Formula	Space group	Theory	Result	experiment
CuCrO4	C2/c	r²SCAN	elastic shear modulus 14.3 GPa; modulus of elasticity 33.4 GPa; Poisson ratio (ν) 0.16; ρ_calc 3.43 g/cm^3; inverse volume compressibility 11.5 GPa; A_U 15	-
Ba3SrZn2	P4mm	r2SCAN+rVV10	elastic shear modulus 10.5 GPa; modulus of elasticity 26.0 GPa; Poisson ratio (ν) 0.23; ρ_calc 4.25 g/cm^3; inverse volume compressibility 16.0 GPa; A_U 0.29	-
Cs2PtS2	Immm	r2SCAN+rVV10	elastic shear modulus 19 GPa; modulus of elasticity 49 GPa	-
Ta7In	Cmmm	r²SCAN	elastic shear modulus 68.3 GPa; modulus of elasticity 182 GPa; Poisson ratio (ν) 0.33; ρ_calc 15.6 g/cm^3; inverse volume compressibility 184 GPa; A_U 0.26	-
RuCuZnAl	Pmmm	r²SCAN	elastic shear modulus 84.6 GPa; modulus of elasticity 219 GPa; Poisson ratio (ν) 0.29; ρ_calc 8.24 g/cm^3; inverse volume compressibility 176 GPa; A_U 1.3	-
Sr2CuAs2	C2/m	r2SCAN+rVV10	elastic shear modulus 36.6 GPa; modulus of elasticity 90.1 GPa; Poisson ratio (ν) 0.23; ρ_calc 5.24 g/cm^3; inverse volume compressibility 55.6 GPa; A_U 0.41	-
MgNi3	R-3m	r²SCAN	elastic shear modulus 68.7 GPa; modulus of elasticity 178 GPa; Poisson ratio (ν) 0.30; ρ_calc 6.62 g/cm^3; inverse volume compressibility 146 GPa; A_U 0.26	-
Rh2IrPt	P4/mmm	r²SCAN	elastic shear modulus 159 GPa; modulus of elasticity 405 GPa; Poisson ratio (ν) 0.28; ρ_calc 17.3 g/cm^3; inverse volume compressibility 300 GPa; A_U 0.17	-
Sr6Mg5In	Cmmm	r²SCAN	elastic shear modulus 14.2 GPa; modulus of elasticity 35.0 GPa; Poisson ratio (ν) 0.24; ρ_calc 2.92 g/cm^3; inverse volume compressibility 22.2 GPa; A_U 2.2	-
CeRuB2	Pnma	r²SCAN	elastic shear modulus 91.4 GPa; modulus of elasticity 236 GPa; Poisson ratio (ν) 0.29; ρ_calc 8.52 g/cm^3; inverse volume compressibility 190 GPa; A_U 1.2	-
C10H9ClO2	P-1	r2SCAN+rVV10	elastic shear modulus 5.8 GPa; modulus of elasticity 15.4 GPa; Poisson ratio (ν) 0.32; ρ_calc 1.53 g/cm^3; inverse volume compressibility 12.3 GPa; A_U 7.2	-
Mg14AlBi	P-6m2	r²SCAN	elastic shear modulus 19 GPa; modulus of elasticity 49 GPa	-
rutile TiO2	P42/mnm	r²SCAN	elastic shear modulus 120 GPa; modulus of elasticity 307 GPa; Poisson ratio (ν) 0.28; ρ_calc 4.25 g/cm^3; inverse volume compressibility 230 GPa; A_U 1.7	shear modulus = 111 GPa (rutile), Young's modulus = 290 GPa (rutile), Poisson's ratio = 0.28 (rutile), density = 4.24 g/cm³ (rutile, specific gravity), bulk modulus = 215 GPa (rutile)
NdCrOSe2	C2/m	r²SCAN	elastic shear modulus 55 GPa; modulus of elasticity 139 GPa	-
YZnPO	P4/nmm	r²SCAN	elastic shear modulus 39.8 GPa; modulus of elasticity 104 GPa; Poisson ratio (ν) 0.30; ρ_calc 5.12 g/cm^3; inverse volume compressibility 86.2 GPa; A_U 1.9	-
TaNiB	Pnma	r²SCAN	elastic shear modulus 186 GPa; modulus of elasticity 461 GPa	-
La2Ni5Ga4	Fmmm	r²SCAN	elastic shear modulus 38.6 GPa; modulus of elasticity 103 GPa; Poisson ratio (ν) 0.34; ρ_calc 7.64 g/cm^3; inverse volume compressibility 104 GPa; A_U 0.80	-
Mg3FeSi2O8	P21/c	r2SCAN+U	elastic shear modulus 75.8 GPa; modulus of elasticity 191 GPa; Poisson ratio (ν) 0.26; ρ_calc 3.53 g/cm^3; inverse volume compressibility 131 GPa; A_U 0.21	Mg1.5Fe0.5SiO4 (alloy, wadsleyite, Imma): bulk modulus = 173 GPa (298 K, isothermal)
ordered Mg0.5Zn0.5Sb2	P41	r²SCAN	elastic shear modulus 18 GPa; modulus of elasticity 47 GPa	-
La5P4Te	Immm	r2SCAN+rVV10	elastic shear modulus 44.4 GPa; modulus of elasticity 111 GPa; Poisson ratio (ν) 0.25; ρ_calc 5.46 g/cm^3; inverse volume compressibility 74.6 GPa; A_U 0.96	-
ordered Hf0.5Ti0.5O2	P2/c	r²SCAN	elastic shear modulus 85.6 GPa; modulus of elasticity 225 GPa; Poisson ratio (ν) 0.31; ρ_calc 7.67 g/cm^3; inverse volume compressibility 177 GPa; A_U 1.3	Hf0.5Ti0.5O2 (Pbcn): density = 7.21 g/cm³; Hf0.5Ti0.5O2 (columbite-type (alpha-PbO2), disordered cations, Pbcn): bulk modulus = 147 GPa (ceramic, 300 K, high-pressure x-ray diffraction)
In3AsP2	Imm2	r²SCAN	elastic shear modulus 32 GPa; modulus of elasticity 83 GPa	-
LaAsO	P21/m	r²SCAN	elastic shear modulus 21.1 GPa; modulus of elasticity 54.9 GPa; Poisson ratio (ν) 0.30; ρ_calc 6.14 g/cm^3; inverse volume compressibility 24.6 GPa; A_U 13	-
FeAl2Si2	C2/m	r²SCAN	elastic shear modulus 64 GPa; modulus of elasticity 163 GPa	-
LaMnSi2	Cmcm	r²SCAN	elastic shear modulus 62 GPa; modulus of elasticity 150 GPa	-
MgSn2O3	Cmcm	r2SCAN+rVV10	elastic shear modulus 24 GPa; modulus of elasticity 60 GPa	-
sulvanite-type Cu3TaTe4	-	r2SCAN+rVV10	elastic shear modulus 25.0 GPa; modulus of elasticity 61.5 GPa; Poisson ratio (ν) 0.23; ρ_calc 7.12 g/cm^3; inverse volume compressibility 38.1 GPa; A_U 0.01	-
BiSb7Te12	C2/m	r2SCAN+rVV10	elastic shear modulus 19.8 GPa; modulus of elasticity 49.0 GPa; Poisson ratio (ν) 0.23; ρ_calc 6.50 g/cm^3; inverse volume compressibility 28.3 GPa; A_U 1.7	-
In3AsSe6	P-1	r2SCAN+rVV10	elastic shear modulus 10.6 GPa; modulus of elasticity 28.1 GPa; Poisson ratio (ν) 0.32; ρ_calc 5.44 g/cm^3; inverse volume compressibility 22.9 GPa; A_U 5.2	-
Y2AgIn3	P3m1	r²SCAN	elastic shear modulus 42.3 GPa; modulus of elasticity 105 GPa; Poisson ratio (ν) 0.24; ρ_calc 7.03 g/cm^3; inverse volume compressibility 66.0 GPa; A_U 0.20	-
MoTeS	R3m	r2SCAN+rVV10	elastic shear modulus 33.5 GPa; modulus of elasticity 82.6 GPa; Poisson ratio (ν) 0.23; ρ_calc 6.60 g/cm^3; inverse volume compressibility 41.2 GPa; A_U 3.4	-
Mg3Zr5	Pmm2	r²SCAN	elastic shear modulus 28.2 GPa; modulus of elasticity 74.3 GPa; Poisson ratio (ν) 0.32; ρ_calc 4.78 g/cm^3; inverse volume compressibility 67.9 GPa; A_U 4.8	-